Simulation summary

We ran DFT (r2SCAN) on MgHg2ZnS4 (Pc) and found that its computed band gap is 1.43 eV. We ran DFT (PBEsol) on 2H-silver indium oxide (P6_3/mmc, #194) and found that its bulk modulus is 124 GPa. When B2 HfCo (Pm-3m, #221) (no spin) is calculated with DFT (r2SCAN), the formation energy is -0.23 eV/atom. When HfCo (Pm-3m) is measured, the formation enthalpy is -0.4923 eV/atom (experimental value quoted from Guo and Kleppa). When potassium hexabromostannate(IV) (P4/mnc, #128) is calculated with r²SCAN+rVV10, the density is 3.93 g/cm³, the energy above competing phases is 5 meV/atom and the cohesive energy is 2.94 eV/atom. In experiments on K2SnBr6 (phase not stated), the density is 3.783 g/cm³. We ran r²SCAN+rVV10 on AIS (Pna2_1, #33) and found that its formation energy is -0.55 eV/atom. When inverse perovskite La3InN is calculated with DFT (PBEsol), the volume is 26.0 Å³/atom. Experiment gives it a volume of 26.96 Å³/atom (diffraction). When K3InF6 (R-3, #148) is calculated with hybrid DFT (HSE06), the computed least direct gap is 7.77 eV. When KNa2 (P63/mmc) is calculated with DFT (PBEsol), the logarithmic mean energy of the phonons that couple is 9.0 meV and the product of λ and the phonons' mean square energy is 20 meV². When Na3CaTc4O12 (P-42m) (double counting: following, kelvin: 600) is calculated with PBEsol+DMFT at 600 K, paramagnetic, the paramagnet's gap by DMFT is 0.0 eV, the mass enhancement by DMFT is 1.7, the electronic heat capacity coefficient γ by DMFT, per formula unit is 38.5 mJ/(mol K²), the paramagnet's largest lasting local moment along one axis by DMFT is 0.7 μB and the largest instantaneous local moment along one axis by DMFT is 1.89 μB. We ran r²SCAN+rVV10 on RaAc3Bi4 (Pm-3m, #221) and found that its volume is 42.1 Å³/atom. We ran DFT (r2SCAN) on Sn2Pb3SSe4 (Cm) (remark: doubtful: the gap is so narrow that the bands may be inverted) and found that its hole mass (harmonic mean over directions) is 0.119 m_e. When Rb4Fe2S5 (P-1) is calculated with DFT (PBE), the volume is 31.4 Å³/atom. We ran DFT (PBEsol) on rock salt tin antimonide (Fm-3m, #225) and found that its lattice constant a is 6.090 Å, its density is 7.073 g/cm³, its mean distance to the nearest neighbour is 3.045 Å, its shortest distance from Sn to its first shell of neighbours is 3.045 Å and its longest distance from Sn to its first shell of neighbours is 3.045 Å. Experimentally, it has a = 6.13 Å (NaCl type) and a density of 6.94 g/cm³ (B1). When Tl6NbAsSe8 (P-43m, #215) (-3% biaxial strain in the (001) plane) is calculated with DFT (LDA), the computed band gap is 0.44 eV. We ran hybrid DFT (HSE06) on BeNF7 (Cmc2_1, #36) and found that its computed band gap is 5.28 eV. We ran DFT (PBE) on KSi2O3N (Ama2, #40) and found that its computed least direct gap is 4.15 eV.